Calculated properties

PtRuO4 [I41md, #109] was studied in LAK, where its largest atom-resolved magnetic moment equals 1.00 μB, its saturation magnetisation μ_0M_s equals 0.00 T and its energy of the lowest non-ferromagnetic order relative to the ferromagnetic state equals -132 meV per magnetic atom.
Within r2SCAN meta-GGA, spinel cobalt rhodium oxide is found to have a largest atom-resolved magnetic moment of 2.39 μB, a saturation magnetisation μ_0M_s of 0.00 T and an energy of the lowest non-ferromagnetic order relative to the ferromagnetic state of -10 meV per magnetic atom. When it is measured, the ordered moment is 3.11 μB (cubic spinel, for Co, 4 K, neutron powder diffraction).
Within r2SCAN meta-GGA, CrGa4 [Pnnm, #58] is found to have a largest atom-resolved magnetic moment of 3.48 μB, a saturation magnetisation μ_0M_s of 0.00 T, an absolute DOS spin polarization at E_F of 0.00 % and an energy of the lowest non-ferromagnetic order relative to the ferromagnetic state of -165 meV per magnetic atom.
BaSc2O [P-4m2, #115] was studied in r2SCAN meta-GGA, where its largest atom-resolved magnetic moment equals 0.05 μB, its saturation magnetisation μ_0M_s equals 0.00 T, its absolute DOS spin polarization at E_F equals 0.00 % and its energy of the lowest non-ferromagnetic order relative to the ferromagnetic state equals -115 meV per magnetic atom.
trititanium pentaoxide [P-1, #2] was studied in r2SCAN+U, where its largest atom-resolved magnetic moment equals 0.64 μB, its saturation magnetisation μ_0M_s equals 0.13 T and its energy of the lowest non-ferromagnetic order relative to the ferromagnetic state equals -10 meV per magnetic atom.
UMnZn2 [P21/m, #11] was studied in r2SCAN meta-GGA, where its largest atom-resolved magnetic moment equals 0.84 μB, its saturation magnetisation μ_0M_s equals 0.05 T and its absolute DOS spin polarization at E_F equals 29 %.
strontium nickel tungstate [P21/c, #14] was studied in r2SCAN+U, where its largest atom-resolved magnetic moment equals 1.71 μB, its saturation magnetisation μ_0M_s equals 0.00 T and its energy of the lowest non-ferromagnetic order relative to the ferromagnetic state equals -13 meV per magnetic atom. As measured, Sr2NiWO6 (tetragonal B-site ordered double perovskite, I4/m) has an ordered moment of 1.9 μB (for Ni, 1.5 K, neutron powder diffraction).
Within r2SCAN meta-GGA, PbGd2Se4 [P2/m, #10] is found to have a largest atom-resolved magnetic moment of 6.99 μB, a saturation magnetisation μ_0M_s of 0.00 T and an energy of the lowest non-ferromagnetic order relative to the ferromagnetic state of -2 meV per magnetic atom.
Fe2Pt3Al [Cmmm, #65] was studied in r2SCAN meta-GGA, where its largest atom-resolved magnetic moment equals 3.32 μB, its saturation magnetisation μ_0M_s equals 0.99 T, its absolute DOS spin polarization at E_F equals 49 % and its energy of the lowest non-ferromagnetic order relative to the ferromagnetic state equals 28 meV per magnetic atom.
Within r2SCAN meta-GGA, Y2Fe2C3 [C2/m, #12] is found to have a largest atom-resolved magnetic moment of 1.72 μB, a saturation magnetisation μ_0M_s of 0.00 T, an absolute DOS spin polarization at E_F of 0.00 % and an energy of the lowest non-ferromagnetic order relative to the ferromagnetic state of -95 meV per magnetic atom.
Within r2SCAN meta-GGA, Y2Mn2O3S2 [I4/mmm, #139] is found to have a largest atom-resolved magnetic moment of 3.78 μB, a saturation magnetisation μ_0M_s of 0.00 T and an energy of the lowest non-ferromagnetic order relative to the ferromagnetic state of -254.8 meV per magnetic atom.
Within r2SCAN meta-GGA, Mn6RhPt [P4/mmm] is found to have a largest atom-resolved magnetic moment of 3.92 μB, a saturation magnetisation μ_0M_s of 0.73 T, an absolute DOS spin polarization at E_F of 43 % and an energy of the lowest non-ferromagnetic order relative to the ferromagnetic state of -249 meV per magnetic atom. Experimentally, Mn6RhPt (alloy, Pm-3m) has an ordered moment of 3.5 μB (for Mn, 77 K, neutron powder diffraction).
IrSiO4 [Pmma, #51] was studied in r2SCAN meta-GGA (remark: the magnetic order is undecided), where its largest atom-resolved magnetic moment equals 0.12 μB, its saturation magnetisation μ_0M_s equals 0.00 T, its absolute DOS spin polarization at E_F equals 0.00 % and its energy of the lowest non-ferromagnetic order relative to the ferromagnetic state equals -3 meV per magnetic atom.
Within r2SCAN meta-GGA, Hf3OsCu2 [P4/mmm, #123] is found to have a largest atom-resolved magnetic moment of 0.28 μB, a saturation magnetisation μ_0M_s of 0.00 T, an absolute DOS spin polarization at E_F of 0.00 % and an energy of the lowest non-ferromagnetic order relative to the ferromagnetic state of -11.8 meV per magnetic atom.
Within r2SCAN meta-GGA, Fe2Rh3Si [P4/mmm, #123] (remark: the magnetic order is undecided) is found to have a largest atom-resolved magnetic moment of 3.37 μB, a saturation magnetisation μ_0M_s of 1.22 T, an absolute DOS spin polarization at E_F of 44 % and an energy of the lowest non-ferromagnetic order relative to the ferromagnetic state of 0.0 meV per magnetic atom.
Within r2SCAN meta-GGA, Mg3Ti2VN6 [C2/m, #12] is found to have a largest atom-resolved magnetic moment of 0.70 μB, a saturation magnetisation μ_0M_s of 0.00 T, an absolute DOS spin polarization at E_F of 0.00 % and an energy of the lowest non-ferromagnetic order relative to the ferromagnetic state of -7 meV per magnetic atom.
Within r2SCAN+U, Ni5O8 [P4332] is found to have a largest atom-resolved magnetic moment of 1.68 μB, a saturation magnetisation μ_0M_s of 0.37 T and an energy of the lowest non-ferromagnetic order relative to the ferromagnetic state of 1.8 meV per magnetic atom.
Within r2SCAN+rVV10, Ni2MnTe3 [P21/m] (remark: the magnetic order is undecided) is found to have a largest atom-resolved magnetic moment of 3.80 μB, a saturation magnetisation μ_0M_s of 0.21 T, an absolute DOS spin polarization at E_F of 40 % and an energy of the lowest non-ferromagnetic order relative to the ferromagnetic state of -2 meV per magnetic atom.
Within r2SCAN+U, TlCu3O4 [Fm-3m, #225] is found to have a largest atom-resolved magnetic moment of 0.58 μB, a saturation magnetisation μ_0M_s of 0.00 T and an energy of the lowest non-ferromagnetic order relative to the ferromagnetic state of -67 meV per magnetic atom.
Ca4GdO4N [I4/m, #87] was studied in r2SCAN meta-GGA (remark: the magnetic order is undecided), where its largest atom-resolved magnetic moment equals 6.88 μB, its saturation magnetisation μ_0M_s equals 0.57 T and its energy of the lowest non-ferromagnetic order relative to the ferromagnetic state equals 0.0 meV per magnetic atom.
Within r2SCAN meta-GGA, LaPtRh2O6 [Cmmm, #65] (remark: the magnetic order is undecided) is found to have a largest atom-resolved magnetic moment of 0.10 μB, a saturation magnetisation μ_0M_s of 0.05 T, an absolute DOS spin polarization at E_F of 40 % and an energy of the lowest non-ferromagnetic order relative to the ferromagnetic state of 2.3 meV per magnetic atom.
Ca2LaN [I4/mmm, #139] was studied in r2SCAN meta-GGA (remark: the magnetic order is undecided), where its largest atom-resolved magnetic moment equals 0.03 μB, its saturation magnetisation μ_0M_s equals 0.02 T and its absolute DOS spin polarization at E_F equals 2 %.
Within r2SCAN+U+rVV10, molybdenum oxide tribromide [P21/c, #14] (remark: the magnetic order is undecided) is found to have a largest atom-resolved magnetic moment of 0.44 μB, a saturation magnetisation μ_0M_s of 0.00 T and an energy of the lowest non-ferromagnetic order relative to the ferromagnetic state of 0.0 meV per magnetic atom.
CrNi6Ga [P4/mmm, #123] was studied in r2SCAN meta-GGA, where its largest atom-resolved magnetic moment equals 2.31 μB, its saturation magnetisation μ_0M_s equals 0.18 T, its absolute DOS spin polarization at E_F equals 79 % and its energy of the lowest non-ferromagnetic order relative to the ferromagnetic state equals 9 meV per magnetic atom.
WMo2O6 [P42/mnm, #136] was studied in r2SCAN meta-GGA, where its largest atom-resolved magnetic moment equals 0.84 μB, its saturation magnetisation μ_0M_s equals 0.00 T and its energy of the lowest non-ferromagnetic order relative to the ferromagnetic state equals -48 meV per magnetic atom.
Within r2SCAN+U, Mg3TiO4 [P-3m1, #164] (remark: the magnetic order is undecided) is found to have a largest atom-resolved magnetic moment of 1.32 μB, a saturation magnetisation μ_0M_s of 0.10 T and an energy of the lowest non-ferromagnetic order relative to the ferromagnetic state of -59 meV per magnetic atom.
Within r2SCAN+U, CuMnWO5F [Pna21, #33] is found to have a largest atom-resolved magnetic moment of 3.29 μB, a saturation magnetisation μ_0M_s of 0.36 T and an energy of the lowest non-ferromagnetic order relative to the ferromagnetic state of -21 meV per magnetic atom.
Zr2Ni6Rh [C2/m, #12] was studied in r2SCAN meta-GGA (remark: the magnetic order is undecided), where its largest atom-resolved magnetic moment equals 0.23 μB, its saturation magnetisation μ_0M_s equals 0.10 T, its absolute DOS spin polarization at E_F equals 23 % and its energy of the lowest non-ferromagnetic order relative to the ferromagnetic state equals 0.0 meV per magnetic atom.
Within r2SCAN meta-GGA, Ba4Fe4O11 [Amm2, #38] is found to have a largest atom-resolved magnetic moment of 3.71 μB and a saturation magnetisation μ_0M_s of 0.00 T.
TlBa4Mo5O20 [I41/a, #88] was studied in r2SCAN+U, where its largest atom-resolved magnetic moment equals 0.27 μB, its saturation magnetisation μ_0M_s equals 0.00 T and its energy of the lowest non-ferromagnetic order relative to the ferromagnetic state equals -12 meV per magnetic atom.
Within r2SCAN meta-GGA, La7B [C2/m, #12] is found to have a largest atom-resolved magnetic moment of 0.14 μB, a saturation magnetisation μ_0M_s of 0.00 T and an absolute DOS spin polarization at E_F of 0.00 %.
Sc3Co2In4 [P-6] was studied in r2SCAN+rVV10 (remark: the magnetic order is undecided), where its largest atom-resolved magnetic moment equals 1.07 μB, its saturation magnetisation μ_0M_s equals 0.04 T, its absolute DOS spin polarization at E_F equals 34 % and its energy of the lowest non-ferromagnetic order relative to the ferromagnetic state equals -14 meV per magnetic atom.